Simulation summary

compound	symmetry	system	method	result	observed
TiTaCr4	F-43m	+2% isotropic strain within the (110) plane	r²SCAN	density of states within about 0.2 eV of the Fermi level 0.580 states/eV per atom; energy relative to the unstrained cell 12.03 meV/atom; mean in-plane stress, positive in tension 6.954 GPa	-
Nb3V3Sb2	Pmm2	-	r²SCAN	states at the Fermi level per eV per atom of its element (Nb 4d) 0.32; states at the Fermi level per eV per atom of its element (V 3d) 0.60; states at the Fermi level per eV per atom of its element (Sb 5s) 0.003; states at the Fermi level per eV per atom of its element (Sb 5p) 0.025	-
GdYAl6	P-6m2	-	r²SCAN	states at the Fermi level per eV per atom of its element (Gd 5d) 0.47; states at the Fermi level per eV per atom of its element (Gd 4f) 0.036; states at the Fermi level per eV per atom of its element (Y 4d) 0.48; states at the Fermi level per eV per atom of its element (Al 3p) 0.20	-
Ba2BiTaO6	R-3	under 6 GPa pressure	EV93	calculated band gap 2.65 eV	Ba2BiTaO6 (R-3): band gap 3.2 eV (film, 40 nm, optical absorption)